{"formula": "V3Co3Ga2", "sg": "R3m", "xc": "r²SCAN", "energy above hull (E_hull) [meV atom⁻¹]": 67, "cohesive energy [eV/atom]": 4.48, "electronic density of states at the Fermi level N(E_F) [per eV per atom]": 0.36, "γ_band [mJ/(mol K²)]": 6.72, "ρ_calc [g/cm³]": 7.94}
{"formula": "Y3Pt2Ga9", "sg": "Immm", "xc": "r²SCAN", "energy above hull (E_hull) [meV atom⁻¹]": 11, "cohesive energy [eV/atom]": 4.28, "electronic density of states at the Fermi level N(E_F) [per eV per atom]": 0.28, "γ_band [mJ/(mol K²)]": 9.1, "ρ_calc [g/cm³]": 8.33, "SOC-corrected formation energy [eV/atom]": -0.757}
{"formula": "Pt6CuGa2", "sg": "P42/mnm, #136", "xc": "r²SCAN", "energy above hull (E_hull) [meV atom⁻¹]": 59, "cohesive energy [eV/atom]": 5.25, "electronic density of states at the Fermi level N(E_F) [per eV per atom]": 0.61, "γ_band [mJ/(mol K²)]": 12.96, "ρ_calc [g/cm³]": 17.38, "SOC-corrected formation energy [eV/atom]": -0.370}
{"formula": "La5SnBi4", "sg": "I4/m, #87", "xc": "r2SCAN+rVV10", "energy above hull (E_hull) [meV atom⁻¹]": 59, "cohesive energy [eV/atom]": 4.65, "electronic density of states at the Fermi level N(E_F) [per eV per atom]": 0.49, "γ_band [mJ/(mol K²)]": 11.6, "ρ_calc [g/cm³]": 7.59, "SOC-corrected formation energy [eV/atom]": -1.184}
{"formula": "K2LiZn3F12", "sg": "R-3m, #166", "xc": "r²SCAN", "energy above hull (E_hull) [meV atom⁻¹]": 57, "cohesive energy [eV/atom]": 3.34, "electronic density of states at the Fermi level N(E_F) [per eV per atom]": 0.16, "γ_band [mJ/(mol K²)]": 6.7, "ρ_calc [g/cm³]": 3.32}
{"formula": "Ba6AgAu2N", "sg": "R3, #146", "xc": "r²SCAN", "energy above hull (E_hull) [meV atom⁻¹]": 88, "cohesive energy [eV/atom]": 3.14, "electronic density of states at the Fermi level N(E_F) [per eV per atom]": 0.73, "γ_band [mJ/(mol K²)]": 17.3, "ρ_calc [g/cm³]": 5.60, "SOC-corrected formation energy [eV/atom]": -0.469}
{"formula": "La3Au8Sn3", "sg": "C2/m", "xc": "r²SCAN", "energy above hull (E_hull) [meV atom⁻¹]": 11, "cohesive energy [eV/atom]": 4.19, "electronic density of states at the Fermi level N(E_F) [per eV per atom]": 0.38, "γ_band [mJ/(mol K²)]": 12.6, "ρ_calc [g/cm³]": 12.14, "SOC-corrected formation energy [eV/atom]": -0.703}
{"formula": "LaAu4Al", "sg": "Cmmm, #65", "xc": "r²SCAN", "energy above hull (E_hull) [meV atom⁻¹]": 34, "cohesive energy [eV/atom]": 4.19, "electronic density of states at the Fermi level N(E_F) [per eV per atom]": 0.41, "γ_band [mJ/(mol K²)]": 5.82, "ρ_calc [g/cm³]": 12.92, "SOC-corrected formation energy [eV/atom]": -0.674}
{"formula": "Zn9Ga2Al", "sg": "P4/mmm, #123", "xc": "r²SCAN", "energy above hull (E_hull) [meV atom⁻¹]": 56, "cohesive energy [eV/atom]": 1.82, "electronic density of states at the Fermi level N(E_F) [per eV per atom]": 0.30, "γ_band [mJ/(mol K²)]": 8.4, "ρ_calc [g/cm³]": 6.97}
{"formula": "PdTe", "sg": "Fm-3m, #225", "xc": "r²SCAN", "energy above hull (E_hull) [meV atom⁻¹]": 87, "cohesive energy [eV/atom]": 3.47, "electronic density of states at the Fermi level N(E_F) [per eV per atom]": 0.56, "γ_band [mJ/(mol K²)]": 2.64, "ρ_calc [g/cm³]": 9.00, "SOC-corrected formation energy [eV/atom]": -0.277, "lab value": "PdTe (P63/mmc): cohesive energy 626 kJ/mol, or 3.24 eV per atom (heats of formation), Sommerfeld coefficient 6.3 mJ/(mol K²) (below 10 K, from the heat capacity, on a polycrystal); PdTe (kotulskite, P63/mmc): formation enthalpy -37.7 kJ/mol (298.15 K); PdTe (kotulskite, nickeline type, P63/mmc): density 9.18 g/cm³"}
{"formula": "TiPd3Zn2", "sg": "P4/mmm, #123", "xc": "r²SCAN", "energy above hull (E_hull) [meV atom⁻¹]": 25, "cohesive energy [eV/atom]": 3.92, "electronic density of states at the Fermi level N(E_F) [per eV per atom]": 0.36, "γ_band [mJ/(mol K²)]": 5.16, "ρ_calc [g/cm³]": 9.55}
{"formula": "Ba12Pt2Ag5", "sg": "C2/m, #12", "xc": "r²SCAN", "energy above hull (E_hull) [meV atom⁻¹]": 51, "cohesive energy [eV/atom]": 2.97, "electronic density of states at the Fermi level N(E_F) [per eV per atom]": 0.68, "γ_band [mJ/(mol K²)]": 30.4, "ρ_calc [g/cm³]": 4.96, "SOC-corrected formation energy [eV/atom]": -0.319}
{"formula": "ScPd3Sn", "sg": "Cmcm, #63", "xc": "r²SCAN", "energy above hull (E_hull) [meV atom⁻¹]": 4, "cohesive energy [eV/atom]": 4.72, "electronic density of states at the Fermi level N(E_F) [per eV per atom]": 0.42, "γ_band [mJ/(mol K²)]": 5.00, "ρ_calc [g/cm³]": 9.49, "SOC-corrected formation energy [eV/atom]": -0.801}
{"formula": "RhPt7B3", "sg": "Cm", "xc": "r²SCAN", "energy above hull (E_hull) [meV atom⁻¹]": 27, "cohesive energy [eV/atom]": 6.05, "electronic density of states at the Fermi level N(E_F) [per eV per atom]": 0.45, "γ_band [mJ/(mol K²)]": 11.8, "ρ_calc [g/cm³]": 17, "SOC-corrected formation energy [eV/atom]": -0.220}
{"formula": "HfNiRhPd", "sg": "Pmmm", "xc": "r²SCAN", "energy above hull (E_hull) [meV atom⁻¹]": 27, "cohesive energy [eV/atom]": 5.84, "electronic density of states at the Fermi level N(E_F) [per eV per atom]": 0.59, "γ_band [mJ/(mol K²)]": 5.56, "ρ_calc [g/cm³]": 12.74, "SOC-corrected formation energy [eV/atom]": -0.705}
{"formula": "NpPS", "sg": "Cm", "xc": "r²SCAN", "energy above hull (E_hull) [meV atom⁻¹]": 17, "cohesive energy [eV/atom]": 5.19, "electronic density of states at the Fermi level N(E_F) [per eV per atom]": 0.17, "γ_band [mJ/(mol K²)]": 1.17, "ρ_calc [g/cm³]": 8.07, "SOC-corrected formation energy [eV/atom]": -1.570}